LiGaO2 (Pna21) by G0W0 with the Bethe-Salpeter equation (from r2SCAN) -> computed optical gap E_opt from G_0W_0 plus the Bethe-Salpeter equation 5.63 eV, lowest direct exciton energy (G0W0+BSE) 5.63 eV, computed excitonic binding energy entering the optical bandgap 0.50 eV; vs lab value: band gap = 5.6 eV (powder, optical band gap)
NaTaWO6 (R3) by G0W0 with the Bethe-Salpeter equation (from r2SCAN) -> computed optical gap E_opt from G_0W_0 plus the Bethe-Salpeter equation 4.28 eV, lowest direct exciton energy (G0W0+BSE) 4.31 eV, computed excitonic binding energy entering the optical bandgap 1.90 eV
NaCl-type BaO by G0W0 with the Bethe-Salpeter equation (from r2SCAN) -> computed optical gap E_opt from G_0W_0 plus the Bethe-Salpeter equation 3.50 eV, lowest direct exciton energy (G0W0+BSE) 3.50 eV, computed excitonic binding energy entering the optical bandgap 0.34 eV; vs lab value: band gap = 4.0 eV (rocksalt)
NaInS₂ (R3̄m, no. 166) by G0W0 with the Bethe-Salpeter equation (from r2SCAN) (remark: estimated for the indirect exciton, with the direct one at 3.30 eV) -> computed optical gap E_opt from G_0W_0 plus the Bethe-Salpeter equation 3.05 eV; vs lab value: band gap = 2.3 eV